Simulation summary

| compound | space group | case | lab value | functional | remark | result |
|---|---|---|---|---|---|---|
| Cu₂O₂S | I4̄, No. 82 | - | - | r2SCAN+D4 | - | volume per atom 14.1 Å^3/atom |
| Nb₂TaRu₃ | P4/mmm, No. 123 | - | - | GGA-PBEsol | - | ΔE_f -0.23 eV/atom |
| PtCu | I4₁/amd, No. 141 | - | - | r²SCAN | - | theoretical band-gap energy 0.00 eV |
| NaInO₂ | R3̄m, No. 166 | -1.5% axial strain in the [0001] direction | unstrained NaInO2 (R-3m): band gap 3.9 eV (powder) | GLLB-SC | - | theoretical minimum direct energy gap 4.579 eV |
| TlHgInTe₄ | I4̄, No. 82 | - | - | r2SCAN with spin-orbit coupling | - | energy separation between the valence-band maximum and the split-off band in r2SCAN 0.785 eV; VB-edge spin splitting Δ_v from r2SCAN 22 meV; α_R (VBM, r2SCAN) 1.30 eV Å; CB-edge spin splitting Δ_c from r2SCAN 21 meV; CBM Rashba splitting parameter calculated with r²SCAN 1.41 eV Å |
| HfCo3B2 | P6/mmm | compare: mixture | volume 10.27 Å³/atom (diffraction) | LDA | - | LDA equilibrium volume 9.68 Å^3/atom; LDA-calculated formation enthalpy ΔH_f at 0 K -0.686 eV/atom |
| layered LiCoO₂ | R3̄m, No. 166 | - | - | revTPSS | - | theoretical band-gap energy 1.35 eV |
| ZrNi4Si2 | P42/mnm | - | - | r²SCAN | - | theoretical band-gap energy 0.00 eV |
| WSSe | - | sheet, two layers, turned 180°, Se over S | - | PET-OMat-S+D3(BJ) (machine-learned potential) | - | bilayer E_bind per unit area 0.386 J m⁻² |
| RuTa₃S₆ | P6₃22, No. 182 | - | - | r²SCAN | - | rigidity modulus 89 GPa; elastic modulus 214 GPa |
| Nb₂BP | P6₃/mmc, No. 194 | - | - | r²SCAN | - | B_0 213 GPa |
| NaVTeO₆ | P3, No. 143 | - | - | r²SCAN | - | B_0 65 GPa |
| ZnMn₆O₇ | R3̄, No. 148 | - | - | r2SCAN+U | - | ΔE_f -1.91 eV/atom |
| CuAu-ordered GaP₀.₅As₀.₅ | P4̄m2, No. 115 | - | - | GGA-PBEsol | - | elastic constant C33 122.4 GPa; elastic constant C44 60.49 GPa; ν (Hill average) 0.245; empirical-model Hv 7.224 GPa; v_L (polycrystal) 5.449 km s⁻¹; transverse elastic wave velocity in the polycrystal 3.166 km s⁻¹ |
| K₃Mg₂PbBi₃ | P2/c, No. 13 | - | - | r2SCAN+rVV10 | - | density ρ 5.22 g cm⁻³; decomposition energy ΔE_d (compound minus competing phases) 41 meV atom⁻¹; E_coh 2.40 eV/atom |
| ReN₂Cl₄ | I4/m, No. 87 | - | - | r2SCAN+rVV10 | - | density ρ 4.01 g cm⁻³; decomposition energy ΔE_d (compound minus competing phases) 78 meV atom⁻¹; E_coh 3.84 eV/atom; density of states at the Fermi level 0.35 per eV per atom |
| La₄Mn₃O₁₂ | I4/m, No. 87 | - | - | GGA-PBE | - | ΔE_f -2.58 eV/atom |
| Tl₂AgI₃ | R3̄, No. 148 | - | - | r2SCAN+rVV10 | - | rigidity modulus 9 GPa; elastic modulus 24 GPa |
| B2 ScAg | Pm3̄m, No. 221 | - | - | r²SCAN | - | electron-phonon resistivity at 300 K 19.2 micro-ohm cm |
| SrMgZn₄P₄ | P2/m, No. 10 | - | - | r²SCAN | - | density ρ 4.35 g cm⁻³; E_coh 2.94 eV/atom |
| alpha-CsCl | Pm-3m | at 4.5 GPa | CsCl (CsCl type, Pm-3m) at ambient pressure: shear modulus 9.91 GPa (293 K, Hill average from single-crystal constants, ultrasonic pulse); CsCl (Pm-3m) at ambient pressure: C11 36.7 GPa (single crystal, 300 K), C12 8.89 GPa (single crystal, 300 K), C44 8 GPa (single crystal, 293 K, ultrasonic); CsCl (cubic, Pm-3m) at ambient pressure: Young's modulus 25 GPa (293 K, polycrystal average from single-crystal data) | GGA-PBEsol | - | shear modulus (VRH average) 20.65 GPa; polycrystalline Young's modulus (Hill) 52.93 GPa; elastic constant C11 62.26 GPa; elastic constant C12 29.54 GPa; elastic constant C44 24.12 GPa |
| CuCo₂O₄ | I4₁/amd, No. 141 | - | - | r²SCAN | - | ΔE_f -1.19 eV/atom |
| NaCuO | I4/mmm, No. 139 | (100) in-plane biaxial strain of -4.5% | - | GGA-PBE | doubtful | hole conductivity effective mass (directional harmonic mean) 1.171 m_0 |
| δ-MoN | P6₃mc, No. 186 | neutral missing nitrogen atom (site 2 of 2), 32-atom supercell, Mo-rich conditions | - | r²SCAN | - | defect formation enthalpy ΔH_f 1.26 eV |